{"formula": "amorphous Mg-doped SnO₂ (24 cation % Mg)", "xc": "r2SCAN+rVV10", "remark": "a learned potential made the glass", "mass density ρm [g/cc]": 6.00}
{"formula": "ErPtGe", "sg": "Pnma", "xc": "DFT-r2SCAN", "imaginary part of the dielectric constant due to interband transitions at 3 eV": 11, "imaginary part of the dielectric constant due to interband transitions at 5 eV": 9.6}
{"formula": "hexagonal MoS₂(0001) on top of cubic BaF₂(111)", "xc": "r2SCAN+rVV10", "work of separation per unit area [J/m²]": 0.26, "minimum atom–atom distance between film and substrate [Å]": 2.93, "interface dipole [eV]": 0.20}
{"formula": "Sc3Fe7Ga2", "sg": "R-3m", "xc": "r2SCAN+SOC", "total spin magnetisation (μ₀M_spin) [T]": 0.86}
{"formula": "AgPb₅Br₁₂", "sg": "C2/m", "xc": "r2SCAN+rVV10", "principal component of the electric field gradient at the silver site [×10²¹ V/m²]": -6.64, "EFG asymmetry parameter η at the Ag site": 0.06}
{"formula": "CsV₂O₄(IO₃)₃", "sg": "Ima2", "xc": "r2SCAN shifted to the HSE06 gap", "calculated absorption onset energy minus bandgap [eV]": 0.03, "threshold energy for direct absorption of 10 per micrometer [eV]": 3.26, "direct optical absorption coefficient α at λ = 589 nm [per μm]": 0.00, "maximum theoretical PV efficiency for a 0.5-micrometer-thick absorber (direct absorption only) [%]": 7.8}
{"formula": "FrAgPuS₃", "sg": "Cmcm", "xc": "r2SCAN+rVV10", "E above hull [meV per atom]": 0.0, "crystallographic density Dx [g/cc]": 6.70, "DFT+SOC formation energy [eV per atom]": -1.426}
{"formula": "TbAl₄(101) slab", "sg": "Imma", "xc": "DFT-r2SCAN", "WF [eV]": 4.08}
{"formula": "monoclinic Dy2O3", "sg": "C2/m", "case": "C on O's site, site 2a at 0 0 0, in the growth that favours it most", "xc": "r2SCAN with HSE06 band edges", "defect formation energy E^f for a mid-gap Fermi level [eV]": 3.02}
{"formula": "Sr2AlGe", "sg": "Amm2", "xc": "DFT-r2SCAN", "imaginary part of the dielectric constant due to interband transitions at 3 eV": 11, "imaginary part of the dielectric constant due to interband transitions at 5 eV": 5.8}
{"formula": "TlAlSe₂", "sg": "I4/mcm", "xc": "r2SCAN+rVV10", "F_vib(50 K) [meV per atom]": 26, "F_vib(100 K) [meV per atom]": 18, "F_vib(200 K) [meV per atom]": -11, "F_vib(298 K) [meV per atom]": -50, "F_vib(600 K) [meV per atom]": -213, "F_vib(1000 K) [meV per atom]": -488}
{"formula": "antimony trioxide (Sb₂O₃)", "sg": "C2/m", "xc": "r2SCAN+rVV10", "slope of Eg versus pressure [meV/GPa]": -85.9, "calculated volume deformation potential of the band gap aV [eV]": 1.94, "calculated hydrostatic deformation potential of the lowest direct gap (dE/d ln V) [eV]": 1.39, "bulk modulus [GPa]": 22.5, "observed": "Sb2O3 (Pccn): bulk modulus = 27 GPa (powder, high-pressure X-ray diffraction)"}
{"formula": "BaPd₂InGa", "sg": "P4/nmm", "xc": "DFT-r2SCAN", "imaginary part of the dielectric constant due to interband transitions at 0.5 eV": 70, "imaginary part of the dielectric constant due to interband transitions at 0.75 eV": 46, "imaginary part of the dielectric constant due to interband transitions at 1 eV": 30, "imaginary part of the dielectric constant due to interband transitions at 1.25 eV": 23, "imaginary part of the dielectric constant due to interband transitions at 1.5 eV": 25, "imaginary part of the dielectric constant due to interband transitions at 2 eV": 10}
{"formula": "Cs₂NbCl₅F", "sg": "I4mm", "xc": "r2SCAN+rVV10 shifted to the HSE06 gap", "refractive index extrapolated to infinite wavelength": 1.75, "ion-clamped dielectric constant": 3.06, "index of refraction at 589 nm": 1.79, "long-wavelength birefringence": 0.022, "double refraction for 589 nm light": 0.027, "threshold energy for direct absorption of 1 per micrometer [eV]": 3.11}
{"formula": "tantalum diboride (TaB₂)", "sg": "I4₁/amd", "xc": "DFT-r2SCAN", "Re(ε) at 633 nm": -26, "Im(ε) at 633 nm": 19}
{"formula": "AuSn₄Sb₂(110) slab", "sg": "C2/m", "case": "7.9 Å film", "xc": "DFT-PBEsol", "surface energy per unit area [J/m²]": 0.33}